First-principles data

Within PBEsol with the coupling to phonons, SrPtAs in I41md is found to have a Sommerfeld constant γ of 3.84 mJ/(mol K²). In the lab, SrPtAs (P63/mmc) shows a Sommerfeld coefficient of 7.32 mJ/(mol K²).
Ba2ClF3 in P4/nmm was studied in PBEsol, quasi-harmonic to first order, at constant pressure, where its heat capacity at constant pressure at 300 K by PBEsol equals 145.8 J/(mol K).
Within a learned potential, harmonic, on a structure that the potential relaxed and DFT didn't, hexagonal palladium silicide (Pd2Si) is found to have a first phononic band gap edge ratio from a machine-learned interatomic potential (upper/lower, 1 when there is no gap) of 1.21, a MLIP zero-point energy E_ZPE of 35.9 meV per atom and a S_vib (298 K, MLIP) of 95.1 J/(mol K).
Within PET-OMAD-S (machine-learned potential), ε-hafnium dihydride (HfH2) in I4/mmm is found to have a wavenumber of the lowest-lying optical phonon at the Brillouin zone centre (negative if imaginary) of 1102 cm-1, an α_V/3 (300 K) of 4.601 ×10⁻⁶ K⁻¹, a Gruneisen gamma at 300 K of 1.084, a molar heat capacity at constant pressure and 300 K of 30.00 J/(mol K) and a standard entropy at 298.15 K of 41.94 J/(mol K).
AgCaSb in Pnma was studied in a learned potential, quasi-harmonic to first order, at constant pressure, on a structure that the potential relaxed and DFT didn't, where its constant-pressure heat capacity at 300 K from a machine-learning potential equals 74.7 J/(mol K).
scheelite-type calcium tungstate (CaWO4) was studied in r2SCAN, quasi-harmonic to first order, at constant pressure, where its heat capacity at constant pressure at 300 K (r2SCAN) equals 114.0 J/(mol K). When it is measured, the heat capacity is 114.1 J/(mol K) (single crystal, 298.15 K, adiabatic calorimetry).
B2 WMo in Pm-3m was studied in PET-OMAD-S (machine-learned potential), where its α_V/3 (300 K) equals 5.428 ×10⁻⁶ K⁻¹, its Gruneisen gamma at 300 K equals 1.809, its molar heat capacity at constant pressure and 300 K equals 47.32 J/(mol K) and its standard entropy at 298.15 K equals 62.78 J/(mol K).
Within PET-OMat, harmonic (on a structure that the potential relaxed and DFT didn't), FeMgSiO₄ in Imma (element: Si) is found to have a first phononic band gap edge ratio from a machine-learned interatomic potential (upper/lower, 1 when there is no gap) of 1.28, a MLIP zero-point energy E_ZPE of 78.7 meV per atom, a S_vib (298 K, MLIP) of 103.6 J/(mol K), a harmonic heat capacity at 298 K by a learned potential of 123.9 J/(mol K), a centroid of the Si partial VDOS from a machine-learned force field (MLFF) of 539 cm-1 and a 1D u_rms (Si, 298 K, ML potential) of 0.057 Å.
Within PBEsol, In₃La in Pm3̄m is found to have a wavenumber of the lowest-lying optical phonon at the Brillouin zone centre (negative if imaginary) of 74.11 cm-1, an α_V/3 (300 K) of 16.83 ×10⁻⁶ K⁻¹, a Gruneisen gamma at 300 K of 1.877, a molar heat capacity at constant pressure and 300 K of 102.12 J/(mol K) and a standard entropy at 298.15 K of 187.12 J/(mol K).
rhombohedral perovskite potassium niobate (KNbO3) was studied in PBEsol, where its α_V/3 (300 K) equals 4.468 ×10⁻⁶ K⁻¹, its Gruneisen gamma at 300 K equals 0.698, its molar heat capacity at constant pressure and 300 K equals 100.60 J/(mol K) and its standard entropy at 298.15 K equals 103.75 J/(mol K). In experiments on KNbO3 (phase not stated), the linear thermal expansion coefficient is 6 10⁻⁶/K (273 to 473 K, mean linear coefficient).
Within PET-OMAD-S (machine-learned potential), L12 InAg₃ is found to have a wavenumber of the lowest-lying optical phonon at the Brillouin zone centre (negative if imaginary) of 89.87 cm-1, an α_V/3 (300 K) of 15.85 ×10⁻⁶ K⁻¹, a Gruneisen gamma at 300 K of 1.954, a molar heat capacity at constant pressure and 300 K of 100.48 J/(mol K) and a standard entropy at 298.15 K of 182.20 J/(mol K). In the lab, InAg3 (alloy, P63/mmc) shows a linear thermal expansion coefficient of 18.63 10⁻⁶/K (343 to 523 K, thermomechanical analysis).
TiP2 in Pnma was studied in a learned potential, quasi-harmonic to first order, at constant pressure, on a structure that the potential relaxed and DFT didn't, where its constant-pressure heat capacity at 300 K from a machine-learning potential equals 64.8 J/(mol K).
anatase titanium dioxide (TiO2) in I4₁/amd (under an applied pressure of 7.5 GPa) was studied in PBEsol, where its wavenumber of the lowest-lying optical phonon at the Brillouin zone centre (negative if imaginary) equals 152.6 cm-1, its α_V/3 (300 K) equals 3.734 ×10⁻⁶ K⁻¹, its Gruneisen gamma at 300 K equals 0.783, its molar heat capacity at constant pressure and 300 K equals 54.75 J/(mol K) and its standard entropy at 298.15 K equals 49.98 J/(mol K). Experiment gives TiO2 (I41/amd) at ambient pressure a linear thermal expansion coefficient of 5.78 10⁻⁶/K (298.15 K, synchrotron powder X-ray diffraction). Experiment gives TiO2 (anatase, I41/amd) at ambient pressure a heat capacity of 55.3 J/(mol K) (298.15 K) and a standard entropy of 49.9 J/(mol K) (298 K). Experiment gives TiO2 (rutile, P42/mnm) at ambient pressure a Grüneisen parameter of 1.28.
Within r2SCAN, harmonic, molybdenum(VI) oxide (MoO3) in Cc is found to have an upper-to-lower edge frequency ratio of the lowest phonon band gap (r2SCAN, 1 if no gap) of 1.54, a r2SCAN ZPE of 76.1 meV per atom and a r2SCAN vibrational entropy at 298 K of 74.0 J/(mol K). Experimentally, MoO3 (Pnma) has a standard entropy of 18.68 cal/(mol K) (298 K).
Within PBEsol, Ag₃Al in Pm3̄m is found to have an α_V/3 (300 K) of 17.44 ×10⁻⁶ K⁻¹, a Gruneisen gamma at 300 K of 2.517, a molar heat capacity at constant pressure and 300 K of 100.72 J/(mol K) and a standard entropy at 298.15 K of 157.92 J/(mol K). Experiment gives Ag3Al (P4332) a heat capacity of 102 J/(mol K) (288 to 373 K). Experiment gives Ag3Al (cubic) a linear thermal expansion coefficient of 21.1 10⁻⁶/K (298 K).
Be₂Co in I4/mmm (temperature: 300) was studied in PET-OMAD, anharmonic (SCPH), at 300 K (on a structure that the potential relaxed and DFT didn't), where its V(300 K) from SCPH with an ML potential equals 8.39 Å³/atom and its vibrational entropy at 300 K by SCPH in a learned potential equals 45.6 J/(mol K).